Simulation summary

tetragonal Ag1 In4 Ni1 [P4/mmm]
functional: DFT-LDA
formation enthalpy: -0.12 eV atom⁻¹

cubic In4 N3 Te1 [Pm-3m]
functional: GGA-PBEsol
formation enthalpy: 0.79 eV atom⁻¹

monoclinic Au1 La4 Pt1 [P2_1/m]
functional: r²SCAN
formation enthalpy: -0.74 eV atom⁻¹

rhombohedral La1 S2 Y1 [R3m]
functional: r²SCAN
formation enthalpy: -2.30 eV atom⁻¹

monoclinic Cu2 La1 O4 [C2/m]
functional: r2SCAN+U
formation enthalpy: -1.83 eV atom⁻¹

hexagonal Er1 In1 Rh1 [P-62m]
functional: r²SCAN
formation enthalpy: -0.85 eV atom⁻¹

tetragonal Mg5 S1 Te4 [I-4m2]
functional: r2SCAN+rVV10
formation enthalpy: -1.12 eV atom⁻¹

CsCl-type YIr
functional: GGA-PBEsol
formation enthalpy: -0.75 eV atom⁻¹
lab value: formation enthalpy = -132 kJ/mol (powder, direct synthesis calorimetry at 1473 K)

cubic K1 Na1 Rb1 Sb1 [F-43m]
functional: PET-OMat-S+D3(BJ) (machine-learned potential)
formation enthalpy: -0.27 eV atom⁻¹

trigonal F9 K3 Li2 Rh1 [P-3m1]
functional: r²SCAN
formation enthalpy: -2.69 eV atom⁻¹

Ga5P2As3 [Imm2]
functional: GGA-PBEsol
formation enthalpy: -0.35 eV atom⁻¹

hexagonal Ag2 Ba1 Mg3 [P6/mmm]
functional: r²SCAN
formation enthalpy: -0.20 eV atom⁻¹

tetragonal Al3 Mn2 V1 [P4/mmm]
functional: DFT-LDA
remark: doubtful: it includes the strain energy of another functional's geometry
formation enthalpy: -0.16 eV atom⁻¹

orthorhombic BaNi2P4
functional: HSE
formation enthalpy: -0.73 eV atom⁻¹

V3Ga2N [P4132]
functional: r²SCAN
formation enthalpy: -0.69 eV atom⁻¹

monoclinic Cl8 Pu1 Sr1 Tl2 [P2/m]
functional: r2SCAN+rVV10
formation enthalpy: -2.00 eV atom⁻¹

pyrite PtP2
functional: r²SCAN
formation enthalpy: -0.79 eV atom⁻¹

monoclinic Cu2 Ta1 Ti1 [P2/m]
functional: PET-MAD-S 1.6 (machine-learned potential)
formation enthalpy: 0.24 eV atom⁻¹

Ca2CoTeO6 [P21/c]
functional: r2SCAN+U
formation enthalpy: -2.25 eV atom⁻¹

cubic Mo1 V2 W1 [F-43m]
functional: r²SCAN
formation enthalpy: -0.09 eV atom⁻¹

tetragonal Cd1 Li2 S4 Sn1 [I-42m]
functional: r²SCAN
formation enthalpy: -1.03 eV atom⁻¹

La6FeIn2 [I4/mmm]
functional: r²SCAN
formation enthalpy: -0.29 eV atom⁻¹

tetragonal Mn1 Te1 [P4_2/mnm]
functional: rMS-RPBEl
remark: not the ground state; doubtful: it includes the strain energy of another functional's geometry
formation enthalpy: -0.33 eV atom⁻¹
lab value: Mn1 Te1 (NiAs type, P63/mmc): formation enthalpy = -111.3 kJ/mol, or -0.5768 eV/atom

CaTiN2 [I41/amd]
functional: r²SCAN
formation enthalpy: -1.43 eV atom⁻¹

orthorhombic Ga2 La1 Pd5 [Immm]
functional: r²SCAN
formation enthalpy: -0.74 eV atom⁻¹

tetragonal As1 Cd1 F1 Sr1 [P4/nmm]
functional: r²SCAN
formation enthalpy: -2.06 eV atom⁻¹

D1a WNi4
functional: GGA-PBEsol
formation enthalpy: -0.13 eV atom⁻¹

trigonal In2 Pd1 Y3 [P-3m1]
functional: DFT-LDA
formation enthalpy: -0.62 eV atom⁻¹

Ti4WIr [P-3m1]
functional: r²SCAN
formation enthalpy: -0.37 eV atom⁻¹

orthorhombic C4 Fe1 Tm2 [Ibam]
functional: r²SCAN
formation enthalpy: -0.40 eV atom⁻¹

cubic Pd1 Te1 [F-43m]
functional: GGA-PBEsol
formation enthalpy: -0.11 eV atom⁻¹
lab value: Pd1 Te1 (P63/mmc): formation enthalpy = -39 kJ/mol, or -0.2 eV/atom (298 K)

cubic Al1 Ge1 Ni1 [F-43m]
functional: r²SCAN
formation enthalpy: -0.42 eV atom⁻¹